DFT results

With GW (G0W0@PBE), we obtain for Tl3AsS3 in R3m ((0001) biaxial strain, ε∥ = +1.6%, ε⊥ = 0) a theoretical band gap of 1.46 eV. With hybrid DFT (HSE06), we obtain for TaLa2N3 in C2/c a theoretical band gap of 0.00 eV. Calculations on the (110) surface of HfGe2 in Cmcm (3.7 Å film) with hybrid DFT (HSE06) yield a theoretical band gap of 0.00 eV. In experiments on bulk HfGe2 (Cmcm), the band gap is 0 eV (a metal, no gap). Calculations on InAl3Sb2As2 in Cm (-0.8% biaxial strain in the (010) plane) with DFT-PBEsol (remark: doubtful: the gap is so narrow that the bands may be crossed or inverted) yield a theoretical band gap of 0.06 eV. With DFT (r2SCAN), we obtain for Ir4ScSr2Ge3 in P-4m2 a theoretical band gap of 0.00 eV. With hybrid DFT (HSE06), we obtain for stannite-type CdCu2SiTe4 ((001) in-plane biaxial strain of +0.5%) a theoretical band gap of 1.27 eV. Calculations on Ca2HfNb3Ir4 in C222 (at 2 GPa) with LAK yield a theoretical band gap of 0.00 eV. With hybrid DFT (HSE06), we obtain for a (10-10) film of WRu5 (about 8 Å thick ({11-20} on the underlying hexagonal axes)) a theoretical band gap of 0.00 eV. Calculations on GaIn3S3Se3 in R3 ((0001) biaxial strain, ε∥ = -3%, ε⊥ = 0) with HSE12 yield a theoretical band gap of 1.03 eV. With hybrid DFT (HSE06), we obtain for the (010) surface of SrMnZrN3 in P21/m (9.9 Å film) a theoretical band gap of 0.79 eV. Calculations on Ga3InAs4 in Pmm2 with HISS yield a theoretical band gap of 1.43 eV. When In0.25Ga0.75As (alloy, F-43m) is measured, the band gap is 1.18 eV (film, strained on GaAs, optical measurement). With r2SCAN+rVV10, we obtain for SnGe2O3 in P21/m a theoretical band gap of 0.82 eV. With DFT-PBEsol, we obtain for Al2Y4O in I4/mmm a theoretical band gap of 0.00 eV. Calculations on Cs4Au6S5 in P31m with r2SCAN+rVV10 yield a theoretical band gap of 2.48 eV. With hybrid DFT (HSE06), we obtain for Sn2ZnCdCs4 in C2/m a theoretical band gap of 0.83 eV. With SCAN, we obtain for AlWO4 in Cmmm ((001) biaxial strain, ε∥ = +1.5%, ε⊥ = 0) a theoretical band gap of 0.00 eV. Calculations on ZnSrO2 in R-3m with hybrid DFT (HSE06) yield a theoretical band gap of 3.80 eV. In the lab, ZnSrO2 (Pnma) shows a band gap of 3.95 eV (nanostructure, optical absorption edge). Calculations on Na2SiP2 in Ibam with DFT (r2SCAN) yield a theoretical band gap of 1.16 eV. Calculations on RaBF4Cl in Pmn21 with hybrid DFT (HSE06) yield a theoretical band gap of 7.05 eV. Calculations on perovskite SrGeO3 with DFT (r2SCAN) yield a theoretical band gap of 0.95 eV. In the lab, SrGeO3 (Pm-3m) shows a band gap of 2.7 eV (cubic perovskite). Calculations on Cu3GeBr2F6 in C2/m with hybrid DFT (HSE06) yield a theoretical band gap of 0.11 eV. Calculations on Ca2YW2O8(AsO4) in I41/a with hybrid DFT (HSE06) yield a theoretical band gap of 5.46 eV. With hybrid DFT (HSE06), we obtain for Rb2CdThS4 in P2/m a theoretical band gap of 2.86 eV. Calculations on Ba4Ge2N4Br2ICl in P1 with SCAN yield a theoretical band gap of 3.12 eV.